DFT results

We ran r2SCAN shifted to the HSE06 gap on monoclinic CuAsOSe in P21 and found that its calculated absorption edge offset above Eg is 0.20 eV, its direct absorption onset at α = 10 μm⁻¹ is 2.61 eV, its 589 nm absorption coefficient due to k-conserving transitions is 4.7 per μm and its η_max of an ideal 0.5 μm thick solar cell (direct transitions only) is 23.6 %.
We ran r2SCAN+rVV10 on C12H12BrPS in P-1 and found that its mh at 11° to [100] is 5.1 m_e, its hole effective mass at 6° from [01−1] is 8.8 m_e and its mh* (27° from b*) is 17 m_e.
We ran r²SCAN on ScPt2B in P6222 and found that its number of electrons in occupied 3d states per Sc atom is 1.7, its occupied Sc 3d band centre relative to EF is -2.54 eV, its number of electrons in occupied 5d states per Pt atom is 8.9, its occupied Pt 5d band centre relative to EF is -4.06 eV, its number of electrons in occupied 2p states per B atom is 2.7 and its occupied B 2p band centre relative to EF is -4.83 eV.
We ran r²SCAN on hexagonal ordered Hf2CTe0.5Se0.5 in P-6m2 and found that its average QTAIM atomic volume of Hf is 13.0 Å3, its average QTAIM atomic volume of C is 15.0 Å3, its average QTAIM atomic volume of Te is 27.7 Å3 and its average QTAIM atomic volume of Se is 23.8 Å3.
When orthorhombic Ag2S (disilver sulfide) in Cmcm is calculated with r2SCAN shifted to the HSE06 gap, the static index of refraction (electronic only) is 2.77, the ion-clamped dielectric constant is 7.65, the RI at 589 nm is 3.11, the optical anisotropy Δn in the long-wavelength limit is 0.221, the birefringence at 589 nm is 0.401 and the direct absorption onset at α = 1 μm⁻¹ is 2.27 eV. In the lab, Ag2S (P21/c) shows a refractive index of 3.55 (at 589 nm, only one index listed).
When tetragonal Sn2Pd4Co2Sc5Sb3 in I-4m2 is calculated with r²SCAN, the bulk modulus is 108 GPa.
When delta-niobium(III) nitride is calculated with r2SCAN+rVV10, the single-crystal elastic constant C33 is 722 GPa, the single-crystal elastic constant C44 is 74.1 GPa and the single-crystal elastic constant C66 is 74.1 GPa. Experimentally, it has a C44 of 117 GPa (295 K, neutron scattering).
When LiCoAs in P4/nmm is calculated with r²SCAN, the mean Li on-site force constant is 37 N/m, the mean Co on-site force constant is 169 N/m and the mean As on-site force constant is 159 N/m.
We ran r²SCAN on D0a Ni3Mo and found that its rigidity modulus is 98 GPa and its modulus of elasticity in tension is 260 GPa.
When orthorhombic CuK2Cl in Cmcm (fixed K2CuBr cell) is calculated with r²SCAN (remark: doubtful: a control may not isolate what it is meant to, or may not be quite as described; without LO-TO splitting), the highest Γ-point phonon frequency is 221 cm-1.
We ran r²SCAN on cubic perovskite strontium titanium trioxide and found that its bulk modulus is 190 GPa. In the lab, it shows a bulk modulus of 183 GPa (cubic, polycrystal, 293 K, isotropic average from single-crystal data).
We ran r2SCAN+rVV10 with HSE06 band edges on the orthorhombic antimony selenide (100)/cubic beryllium selenide (100) interface and found that its Ev(Sb2Se3) - Ev(BeSe) is -0.22 eV and its Ec(Sb2Se3) - Ec(BeSe) is -2.22 eV.